First-principles data

Compound	Symmetry	System	Method	Remark	Result	experiment
BaTeO₂	C2/m	-	HSEsol	-	theoretical energy band gap 1.57 eV	-
Li3Ni2In3O8	C2	-	r2SCAN+U	-	volume per atom 10.3 Å³/atom	-
Na₄Zr₃S₁₄	C2/c	-	r2SCAN+rVV10	-	volume per atom 23.5 Å³/atom	-
ordered MoSb₀.₅P₀.₅	P6̄m2	with the lattice vectors of Mo₂AsP	r2SCAN	-	ρ(300 K) 14.5 uOhm cm	-
NbWCo₆	P6̄m2	-	PET-OMat-S (machine-learned potential)	-	formation enthalpy -0.14 eV per atom	-
AgHgGaSe3	C2	-	r2SCAN+rVV10, averaged at 300 K	-	average effective mass of holes 1.10 m₀	-
niobium-doped WS₂ with a dopant concentration of 10^19.5 cm⁻³, grown at 1100 °C and anion share 0.85	-	-	r2SCAN	-	log10 hole carrier concentration (cm-3) 18.99; supersaturation of the dopant -0.921 eV	-
Cd₂Zn₄S₃Te₃	Cm	-	r2SCAN+D3(BJ)-ATM	doubtful	harmonic mean of the directional hole effective masses 0.292 m₀	-
Li₂HfF₆	P3̄1m	-	r2SCAN	-	volume per atom 10.9 Å³/atom	volume 11.06 Å³/atom (293 K, diffraction)
LiTaNi4	F-43m	no spin	r2SCAN	-	theoretical energy band gap 0.00 eV	-
CuAu-type NbIr	-	-	PBEsol	-	volume per atom 15.5 Å³/atom	volume 15.68 Å³/atom (diffraction)
In₃P₂As	Imm2	(100) facet, 4.2 Å thin film	LDA	-	E_vac − E_VBM 5.43 eV	-
Ce₂SbN₂	I4/mmm	-	r2SCAN	-	total magnetic moment per atom 0.00 μB per atom	-
CsAlTe2	I4/mcm	-	HSE06	-	theoretical minimum vertical gap between the valence and conduction bands 2.96 eV; theoretical band-gap energy (incl. SOC) 2.37 eV	-
NiRh₃AlSi₃	R3	-	r2SCAN	-	theoretical density 7.82 g/cc; E_hull (compound itself excluded from the hull) 17 meV per atom; cohesion energy 5.64 eV per atom; DOS at the Fermi level 0.09 per eV per atom	-
Ag3OI	Pm-3m	-	WC	-	theoretical energy band gap 0.00 eV	-
Sr₂BN₂(N₃)	C2/m	-	r2SCAN	-	formation enthalpy -0.80 eV per atom	-
NaCl-type BaSe	-	3 GPa	PBEsol	-	electron effective mass m* 0.37 m₀	-
Na₂O₂	P6̄2m	-	r2SCAN	-	high-frequency dielectric constant 2.36	-
ThNiP	I41md	-	BEEF-vdW	-	formation enthalpy -1.22 eV per atom	-
Sr3As12P2	P21/c	-	r2SCAN+rVV10	-	theoretical density 4.66 g/cc; cohesion energy 3.42 eV per atom	-
NbP	I4₁md	3 GPa	r2SCAN	-	volume per atom 15.7 Å³/atom	-
NaReN₂	P6₃/mmc	-	r2SCAN	-	theoretical density 9.44 g/cc; E_hull (compound itself excluded from the hull) -169 meV per atom; cohesion energy 5.04 eV per atom	-
Li₆NIBr₂	C2/m	-	HSE06	-	theoretical minimum vertical gap between the valence and conduction bands 3.61 eV	-
ZnAu(CN)₃	Aem2	-	r2SCAN	without LO-TO splitting	maximum zone-center phonon frequency (no LO-TO splitting) 2284 1/cm	-
PbZnSe₂	P4̄m2	-	PBEsol	-	theoretical density 6.047 g/cc; average distance from each atom to its closest neighbor 2.588 angstrom; unit cell dimension a 4.223 angstrom; c 6.630 angstrom; mean distance d_avg of the 4 nearest atoms from the Pb site 2.921 angstrom	-
B2PSb	P-4m2	-	PET-OMat-S (machine-learned potential)	-	mean κ_lat (T = 300 K) 174.9 W m-1 K-1; basal-plane (⊥ c) lattice thermal conductivity at T = 300 K 195.3 W m-1 K-1; κ_L,c(300 K) 134.1 W m-1 K-1; lattice thermal conductivity (κ_xx + κ_yy + κ_zz)/3 at 300 K with one isotope per element 222.7 W m-1 K-1	-
Mn₃As₂	Ibam	-	r2SCAN+rVV10	-	volume per atom 20.4 Å³/atom	-
GdScSi	I4/mmm	-	r2SCAN	-	largest local moment 7.32 Bohr magnetons; magnetic polarization J 1.35 T; magnitude of the spin polarization at the Fermi level 59 %; energy of the lowest non-ferromagnetic order relative to the ferromagnetic state 51 meV per magnetic atom	-
Mg₂Si	Fm3̄m	uniaxial strain ∥ [110]: -1.5%	PBEsol	-	bulk modulus K 59 GPa	unstrained Mg2Si (Fm-3m): bulk modulus 55 GPa
AuSiP	R3m	-	HSE06	-	formation enthalpy -0.23 eV per atom	-
Pd	-	2 GPa	PBE+SOC	-	theoretical energy band gap 0.00 eV	Pd (Fm-3m) at ambient pressure: band gap 0 eV (a metal, no gap)